Calculated properties

At the LDA level, PbO2 (Pnnm) (at 3 GPa) shows a lowest zone-centre optic mode frequency (negative when imaginary) of 89.02 cm⁻¹.
At the r2SCAN+rVV10 level, BiGaSe₃ (P2₁/m, no. 11) shows an electron effective mass along a of 0.16 m_e, a conduction-band effective mass along b of 0.24 m_e and an electron effective mass along [001] of 3.8 m_e.
At the vdW-DF2 level, orthorhombic LaGaO₃ shows a formation energy of -2.87 eV atom⁻¹.
According to r2SCAN, the (0001) face of CaGa₂ (P6₃/mmc, no. 194) (Ca termination above Ga) has a WF of 2.46 eV.
At the r2SCAN level, Zn₂FeV₃O₈ (R3̄m, no. 166) shows an asymptotic Curie temperature of -266 K.
According to r2SCAN, the 119Sn Mössbauer parameters of La₂RhSn₂ (C2/m, no. 12) has an average isomer shift relative to CaSnO₃ or SnO₂ of 1.90 mm/s.
At the r2SCAN+rVV10 level, amorphous In70Zn20Sn10 oxide (remark: a learned potential made the glass) shows a phonon heat capacity Cv(100 K) in the harmonic approximation of 0.173 J/(g K), a phonon heat capacity Cv(150 K) in the harmonic approximation of 0.250 J/(g K), a phonon heat capacity Cv(200 K) in the harmonic approximation of 0.307 J/(g K), a phonon heat capacity Cv(250 K) in the harmonic approximation of 0.349 J/(g K), a phonon heat capacity Cv(300 K) in the harmonic approximation of 0.378 J/(g K) and a phonon heat capacity Cv(400 K) in the harmonic approximation of 0.414 J/(g K).
At the r2SCAN level, La₄MgIn₃ (I4/mmm, no. 139) shows a mean Bader charge on lanthanum atoms of 1.11 e, a mean Bader charge on magnesium atoms of -0.19 e and a mean Bader charge on indium atoms of -1.41 e.
At the PBEsol level, FeTi2Ga2 (P4/mbm) (-3% biaxial strain in the (001) plane) (remark: doubtful) shows an energy difference ΔE with respect to the unstrained lattice of 22.39 meV atom⁻¹.
At the r2SCAN level, Sc2Co3Al9 (Cmcm) shows an electron occupation of the 3d subshell per scandium atom of 2.0, an occupied Sc 3d band center relative to the Fermi level of -1.85 eV, an electron occupation of the 3d subshell per cobalt atom of 8.1, an occupied Co 3d band center relative to the Fermi level of -1.59 eV, an electron occupation of the 3p subshell per aluminum atom of 2.3 and an occupied Al 3p band center relative to the Fermi level of -3.53 eV.
According to r2SCAN+rVV10 shifted to the HSE06 gap, Cs₄PbCd₃Cl₁₂ (Im3̄m, no. 229) has a photon energy at which the direct absorption coefficient reaches 10 μm⁻¹ of 4.29 eV, a coefficient of direct absorption for 589 nm light of 0.00 per μm and an ideal solar cell efficiency for a 0.5 μm thick absorber with direct absorption only of 0.0 %.
At the r2SCAN level, MgTiCoNi (F4̄3m, no. 216) shows a formation energy of -0.22 eV atom⁻¹.
At the r2SCAN level, Zr3MoRh2 (P4/mmm) shows a wavelength of the dip in R(λ) of 390 nm and a reflectivity at the dip wavelength of 46 %.
According to r2SCAN, ScHfFeCo (F4̄3m, no. 216) has a density of electronic states at εF of 0.29 per eV per atom.
According to r2SCAN, a carbon dopant on an oxygen site in a-Si₃₃.₃₃O₆₆.₆₇ (at.%) (mean of the sampled sites, Fermi energy at the valence band edge, μC from graphite, other μ from molecular O₂) (remark: the same calculation in HSE06 failed its lab check; a learned potential made the glass) has a ΔEf (charge state +2) of 6.21 eV, a ΔEf (charge state +1) of 6.48 eV, a ΔEf (charge state 0) of 8.00 eV, a ΔEf (charge state -1) of 12.26 eV and a ΔEf (charge state -2) of 18.04 eV.
According to r2SCAN, Cr₂Ni₆Pt (C2/m, no. 12) has a net magnetization of 0.00 μB per atom.
According to Boltzmann equation in PET-MAD, on a structure that the potential relaxed and DFT didn't, ZnSiAs2 (P-4m2) (temperature: 300) has an isotropic average of the lattice thermal conductivity κl at 300 K from MLP-based BTE calculations of 30.96 W/m-K, a lattice contribution to the thermal conductivity at 300 K, maximum over all directions (Boltzmann transport, machine-learnt potential) of 32.98 W/m-K, a Boltzmann-transport lattice thermal conductivity κl along the poorest-conducting direction at 300 K from a machine-learned force field of 26.93 W/m-K, a κph anisotropy ratio (max/min, 300 K, MLFF + BTE) of 1.22, a mean phonon thermal conductivity κph at 300 K for isotopically pure material (Boltzmann transport, machine-learned force field) of 32.51 W/m-K and a ratio of coherences' conductivity κC to total lattice thermal conductivity at 300 K (Boltzmann equation, machine-learned force field) of 0.14 %. When ZnSiAs2 (I-42d) is measured, the thermal conductivity is 14 W/(m K) (300 K).
According to r2SCAN with HSE06's shift, a-(ZrO₂)₀.₅₅(SiO₂)₀.₃₆(HfO₂)₀.₀₉ (remark: a learned potential made the glass) has a calculated Tauc bandgap Eg of 5.413 eV and a refractive index at a wavelength of 633 nm of 1.923.
According to PET-OMAD-S (machine-learned potential), an iridium dopant on a platinum site in ZrPt₂Ag (I4/mmm, no. 139) (1/16 substitution) has a substitution energy E_sub of 0.73 eV.
According to r2SCAN+rVV10 and r2SCAN, SbAsO₄ (P2₁/m, no. 11) has a strongest IR peak position of 795 cm⁻¹, an intensity of the strongest IR band of 1478 km/mol, an IR intensity summed over all modes of 5121 km/mol and a frequency of the highest polar LO mode of 944 cm⁻¹.
According to HSE12, LuNbO4 (C2/m) has a calculated lowest direct bandgap of 5.854 eV.
At the HSE06 level, the (010) face of Ba₃P₄ (Fdd2, no. 43) (BaP termination above BaP₂, from the bulk band edges) shows a surface IP of 3.28 eV.
According to HSE06, RbMnP (P4/nmm, no. 129) has a calculated minimum direct energy gap of 1.94 eV.
At the HSE06 level, PdGeF₆ (R3̄, no. 148) shows a calculated minimum direct energy gap of 4.36 eV.